Crystal  Space group  Theory  Remark  Calculated band-gap energy [eV]  observed
strontium peroxide (SrO₂)  I4/mmm  HSE  -  4.67  -
Th₄Pt₃Au  Imm2  r²SCAN  -  0.00  -
Li4GaBr5  I4/m  r²SCAN  -  2.94  -
Rb3Nd2AcS6  C2/m  HSE  4f levels left out  3.34  -
YRhPO  P4/nmm  HSE  -  0.00  -
ordered SrSe₀.₈Te₀.₂  Immm  GGA-PBEsol  -  1.79  -
antimony(III) fluoride (SbF₃)  Ama2  PBEsol+D3(BJ)  -  4.43  optical gap = 4.3 eV (UV-vis-NIR absorption edge)
CdNi2TeO6  R3  r²SCAN+U  -  1.90  -